Computed values

In the lab, unstrained TiSi2 (Fddd) shows a volume of 14.14 Å³/atom (diffraction). At the PBE level, C54 TiSi2 (Fddd) (+0.75% uniaxial strain along [010]) shows an atomic volume of 14.3 Å³ per atom. At the r²SCAN level, La₃Ir₉Pb₂B₄ (P6/mmm, #191) shows a magnetic moment per atom of 0.00 μ_B/atom. At the r2SCAN+rVV10 level, RbFeSe₂ (C2/c, #15) shows a G-modulus of 9 GPa and a Young modulus of 24 GPa. At the MACE-MPA-0 (machine-learned potential) level, NiAs-type ScTe (uniaxial [0001] strain of -1.2%) shows a softest optical mode frequency at q = 0 (negative if unstable) of 112.6 cm⁻¹. At the WC level, wurtzite ZnO (P63mc) (+0.75% uniaxial strain along [0001]) shows a softest optical mode frequency at q = 0 (negative if unstable) of 81.90 cm⁻¹. According to r2SCAN+rVV10, KCu₂Te₂ (Pnnm, #58) has a ρ of 4.78 g/cm³, an energy relative to competing phases of 153 meV atom⁻¹, an atomization energy per atom of 3.18 eV/atom and a density of states at the Fermi level of 0.51 per eV per atom. According to r²SCAN, LiMnN (R-3m) has a max. atomic moment of 3.47 μB, a μ0M of 0.00 T and a lowest energy among non-FM spin configurations, referenced to FM of -912 meV per magnetic atom. Experimentally, GaSb (F-43m) has a band gap of 0.75 eV (zincblende, 300 K, direct). According to HSE06, zinc-blende GaSb (F-43m) has a theoretical direct gap Eg^dir of 0.87 eV. At the AFQMC on cohesion (with the RPA's size correction) level, Nowotny–Juza LiZnAs shows an AFQMC cohesive energy of 2.60 eV/atom and a ratio of the correlation contribution to the total cohesive energy of 47 %. According to rev-vdW-DF2, a 2D sheet of Sn₂S₃Se (Pm, #6) (2 layers thick) has a theoretical direct gap Eg,dir of 0.991 eV. According to r²SCAN, KBiS₂ (R-3m, #166) has a magnetic moment per atom of 0.00 μ_B/atom. At the r2SCAN+rVV10 level, Rb₂Ga₂As₂O₇ (P-3m1, #164) shows a formation energy from the elements of -1.87 eV/atom. According to PBEsol, NaHF₂ (R-3m, #166) (under an applied pressure of 6 GPa) has an elastic stiffness constant C11 of 65.57 GPa, an elastic stiffness constant C12 of 45.90 GPa, an elastic stiffness constant C13 of 60.39 GPa, an elastic stiffness constant C33 of 158.8 GPa and an elastic stiffness constant C44 of -6.97 GPa. Experimentally, WMoS2Se2 (alloy, P63/mmc) has an optical gap of 1.74 eV (nanostructure, UV-Vis absorbance). According to LDA, WMoS2Se2 (P3m1) (-0.5% biaxial strain in the (0001) plane) has a theoretical direct gap Eg,dir of 1.501 eV. According to LDA, BaSr₃Cl₈ (Pm-3m, #221) has a formation energy from the elements of -2.93 eV/atom. As measured, Ca (Fm-3m) has a volume of 43.63 Å³/atom (299 K, diffraction). According to PET-OMat-S (machine-learned potential), α-Ca has an atomic volume of 42.1 Å³ per atom.